First-principles data

At the DD-RSH-CAM level, InS (indium sulfide) [Pnnm] (-1.5% uniaxial strain along [100]) shows a computed lowest direct bandgap of 2.713 eV. When unstrained InS (Pnnm) is measured, the smallest direct gap is 2.44 eV (single crystal, 300 K, optical measurements).